Benchmark for CoTe2 (Pnnm)

Heat capacity at 300 K. Measurements give 75.24 J/(mol K) (heat capacity, 298.15 K, adiabatic-shield calorimetry). Calculations give 73.98 J/(K mol CoTe2) with PBEsol.